DFT results

Experiment gives CoB (Pnma) a volume of 7.86 Å³/atom (diffraction). We ran MS-PBEl on CoB (P63/mmc) and found that its cell volume per atom is 8.0 Å^3/atom.

We ran r2SCAN and r2SCAN+rVV10 on CaAgSb (P63mc) (remark: signs depend on the cell's orientation) and found that its r13^el is -1.39 pm/V, its r51^el is -1.41 pm/V and its r33^el is 2.53 pm/V.